Calculated properties

r²SCAN+rVV10 run on Fm-3m Co(111) on Pnnm OsSb2(010) finished: shortest distance across = 2.42 Å, interface dipole = 0.458 eV
r²SCAN+rVV10 with HSE06 band edges run on MgCd4S5 (space group R3m), S antisite on the Cd site, 3a (0, 0, 0.4) finished: emission width at 300 K (hole capture at charge -2) = 0.36 eV
r2SCAN meta-GGA run on AgAuZn2 (space group P4/mmm) finished: states at the Fermi level per eV per atom of its element (Ag 4d) = 0.035, states at the Fermi level per eV per atom of its element (Au 5d) = 0.055, states at the Fermi level per eV per atom of its element (Zn 3d) = 0.004
r²SCAN+rVV10 run on Cs2Bi2MnS5 (space group Pnma) finished: field gradient Vzz (Mn) = 1.58 ×10²¹ V/m², field gradient's asymmetry (Mn) = 0.08, quadrupole coupling size (Mn) = 12.6 MHz, highest NQR line (Mn) = 3.77 MHz
r²SCAN+rVV10 run on Ca3BiP (space group C2/c) finished: energy above hull = 23 meV/atom, cohesive energy = 3.75 eV/atom, density = 3.83 g/cm³, formation energy with spin-orbit coupling = -1.187 eV/atom
HSE06 hybrid DFT run on Na2CaCu2Ge2Se6 (space group C2) finished: calculated band gap = 2.41 eV
r²SCAN+rVV10 run on Ge2TeSe (space group R-3m) finished: bulk modulus = 59 GPa [measured: Ge2TeSe (alloy, R3m): bulk modulus = 43 GPa (synchrotron powder XRD in a diamond anvil cell)]
DFT-LDA run on La6AuAg2 (10-11) surface (space group P-3m1), film 8.5 angstroms in thickness finished: work function = 2.89 eV
r²SCAN+U run on SrDy2CuO5 (space group Pnma) (remark: 4f levels left out) finished: energy above hull = 23 meV/atom, density = 7.76 g/cm³, net moment without 4f moments = 0.00 μB per formula unit
r2SCAN meta-GGA run on PdPt2Au9 (space group P4/mmm) finished: absorption of a small sphere in water (400 to 700 nm) = 19 μm²/μm³, absorption of a small sphere in water (700 to 1350 nm) = 5.3 μm²/μm³
r²SCAN+U run on K2NaCrF6 (space group Fm-3m) finished: electrons per atom (filled shells, K 3p) = 6.0, band centre from the valence band top (filled shells, K 3p) = -11.73 eV, electrons per atom (filled shells, Cr 3d) = 3.9, band centre from the valence band top (filled shells, Cr 3d) = -2.06 eV, electrons per atom (filled shells, F 2p) = 5.7, band centre from the valence band top (filled shells, F 2p) = -3.50 eV
r2SCAN meta-GGA run on Ca2Pd6GeB (space group R-3m) finished: formation energy = -0.65 eV per atom
PET-OMat-S (machine-learned potential) run on TiMnIr (space group Imma) finished: formation energy = -0.50 eV per atom
r²SCAN+U run on BaNpHfO6 (space group P-31c) finished: formation energy = -3.36 eV per atom
r2SCAN meta-GGA run on Y2GaSn2 (space group C2/m) finished: field gradient Vzz (Ga) = 1.16 ×10²¹ V/m², field gradient's asymmetry (Ga) = 0.48, quadrupole coupling size (Ga) = 4.78 MHz, highest NQR line (Ga) = 2.48 MHz
r²SCAN+rVV10 run on Hg4InAsSe4 (space group R3m) finished: formation energy = -0.26 eV per atom
r²SCAN with HSE06 band edges run on monoclinic Dy2O3, Ca atom occupying a Dy lattice site, Wyck. 4i, x/a = 0.47, y/b = 0, z/c = 0.19 finished: unpaired electrons outside 4f shells (charge +1) = 0.00, unpaired electrons outside 4f shells (charge 0) = 1, unpaired electrons outside 4f shells (charge -1) = 0.00
HSE06 hybrid DFT run on iodosodalite (Na4Al3Si3O12I) finished: calculated least direct gap = 5.47 eV, calculated band gap with spin-orbit coupling = 5.18 eV, calculated least direct gap with spin-orbit coupling = 5.18 eV
HSE06 hybrid DFT run on BaCaSnO4 (space group Cmcm), using the BaSrSnO4 cell parameters finished: calculated smallest direct gap = 4.097 eV
r²SCAN+rVV10 run on Pb3ZrO5 (space group P-1) finished: formation energy = -2.08 eV per atom
r²SCAN+U run on TiTa3(PO4)6 (space group P1) finished: mean electron effective mass = 7.20 electron masses
r2SCAN meta-GGA run on HfZrSnS6 (space group P3m1) finished: volume = 21.5 Å³ per atom
HSE06 hybrid DFT run on Cu2BeSiSe4 (space group I-42m), Ni atom occupying a Cu lattice site finished: transition level above valence band (+1/0) = 0.13 eV, transition level below conduction band (+1/0) = 1.57 eV
AM05 run on AgSbF4 (space group Pmn21) finished: mean electron effective mass = 0.60 electron masses